Calculated properties

Q: What does r2SCAN meta-GGA give for alpha-Mg?
A: The ab-plane ρ × λ is 11.01 10⁻¹⁶ Ω m², the ρλ along the c-axis is 9.636 10⁻¹⁶ Ω m², the VRH Poisson's ratio is 0.257, the speed of sound (longitudinal, polycrystalline) is 6.274 km/s, the transverse wave speed cT in a polycrystalline solid is 3.587 km/s and the Debye temperature (elastic) is 419.8 K.
In experiments on it, the Poisson's ratio is 0.29 (isotropic), the longitudinal speed of sound is 5.77 km/s (polycrystal, 295 K), the transverse speed of sound is 3.151 km/s (hcp) and the Debye temperature is 388 K (from elastic constants, ultrasonic elastic constants at low temperature).

Q: What does DFT (PBEsol) give for hexagonal IrAg (P6̄m2, hexagonal) (keeping the IrCu lattice)?
A: The ab-plane ρ × λ is 6.244 10⁻¹⁶ Ω m² and the ρλ along the c-axis is 5.445 10⁻¹⁶ Ω m².

Q: What does DFT (PBEsol) give for trigonal TaNbCN (P3m1, trigonal) (keeping the TaMoCN lattice)?
A: The ab-plane ρ × λ is 7.309 10⁻¹⁶ Ω m² and the ρλ along the c-axis is 16.13 10⁻¹⁶ Ω m².

Q: What does r2SCAN meta-GGA give for ZnPt (P-6m2) (on the lattice of LiPt)?
A: The ab-plane ρ × λ is 7.001 10⁻¹⁶ Ω m² and the ρλ along the c-axis is 6.649 10⁻¹⁶ Ω m².

Q: What does DFT (PBEsol) give for RuMo (P-3m1) (on the lattice of RuIr)?
A: The ab-plane ρ × λ is 5.133 10⁻¹⁶ Ω m² and the ρλ along the c-axis is 9.428 10⁻¹⁶ Ω m².

Q: What does r2SCAN meta-GGA give for 4H-Ag (5 GPa)?
A: The ab-plane ρ × λ is 8.368 10⁻¹⁶ Ω m² and the ρλ along the c-axis is 8.598 10⁻¹⁶ Ω m².

Q: What does DFT (PBEsol) give for trigonal AuCu₂In (P3m1, trigonal)?
A: The ab-plane ρ × λ is 11.84 10⁻¹⁶ Ω m², the ρλ along the c-axis is 11.50 10⁻¹⁶ Ω m², the VRH Poisson's ratio is 0.402, the speed of sound (longitudinal, polycrystalline) is 3.623 km/s, the transverse wave speed cT in a polycrystalline solid is 1.464 km/s and the Debye temperature (elastic) is 197.1 K.

Q: What does r2SCAN meta-GGA give for Hf2CN (R3m)?
A: The ab-plane ρ × λ is 17.19 10⁻¹⁶ Ω m² and the ρλ along the c-axis is 15.29 10⁻¹⁶ Ω m².